Computed values

PBEsol gives CsSnTeS₂ [P1] a vt (polycrystal) of 1.130 km s⁻¹ and a θD^el of 115.0 K.
PBE gives TiOBr [Pmmn] (remark: it relaxed far from the starting structure) an E_form of -2.14 eV atom⁻¹.
r2SCAN+rVV10 with HSE06 band edges predicts that Fd-3m Si(110) on P-4m2 Ga2AsP(100) [zincblende (110)], fit 3 (remark: this method missed its lab check) has a valence band lineup (film measured from the substrate) of 0.00 eV and a conduction band lineup (film measured from the substrate) of -0.65 eV.
r2SCAN+rVV10 gives CaIn5S8 [F-43m] a Ca-site Vzz of 0.00 ×10²¹ V/m².
HSE06 predicts that the (111) facet of Ca₃ZnO₄ (calcium zinc oxide) [P4/mmm] (outermost layer CaO, subsurface ZnO, from the bulk band edges) has a VBM depth below vacuum of 4.82 eV.
PBEsol+U predicts that LiFeF₆ (lithium iron fluoride) [P312] (lattice fixed to that of LiRuF₆) has a frequency of the lowest Γ-point optical mode (negative values denote imaginary frequencies) of 81.98 1/cm.
r2SCAN + spin-orbit coupling gives electrons in Na₂(NH₃)₂B₁₂H₁₂ [P3̄m1] a Seebeck coefficient α for a doping density of 1e+18/cm³ at 900 K of -545 uV/K, a Seebeck coefficient α for a doping density of 1e+19/cm³ at 900 K of -348 uV/K and a Seebeck coefficient α for a doping density of 1e+20/cm³ at 900 K of -164 uV/K.
AM05 gives Cs₃Ag₂Cl₂Br₃ [I4/mmm] (ε_[110] = +2%, uniaxial) a theoretical band-gap energy of 2.04 eV.
r2SCAN predicts that perovskite CaMoO₃ has a magnetization M of 0.00 μB per atom.
r2SCAN+rVV10 gives tetradymite-type Bi₂Te₂Se a distance between the nearest bismuth and tellurium atoms of 3.04 Å and a distance between the nearest bismuth and selenium atoms of 3.10 Å.
PBEsol gives WMo2O6 [C222] a theoretical band-gap energy of 0.00 eV.
r2SCAN gives Sr3Rh3Ga8 [Immm] an atomic volume of 19.9 Å3/atom.
r2SCAN predicts that Mg₂IrGe₂ (magnesium iridium germanide) [C2/m] has a ħω_p (intraband, unscreened) of 4.90 eV, a lowest principal unscreened plasma frequency of 3.61 eV, a position of the lowest plasmon resonance of 17.20 eV, a plasmonic figure of merit −ε′/ε″ at 633 nm of 0.12, a total solar absorptance of an opaque surface of 42 % and a visible light transmission (VLT) through a 10 nm film of 32 %.
r2SCAN predicts that the Hf-Ti-Pd-Au compound HfTiPdAu [P4mm] has an atomic volume of 17.5 Å3/atom.
r2SCAN+U gives CuMg31O32 [P4/mmm] an E_hull of 7 meV atom⁻¹ and a theoretical density of 3.71 g cm⁻³.
GFN1-xTB (tight binding) predicts that Ti [P6/mmm] (+2.4% uniaxial strain along [1-100]) has an atomic volume of 18.4 Å3/atom. Experiment gives unstrained Ti (P63/mmc) a volume of 17.64 Å³/atom (diffraction).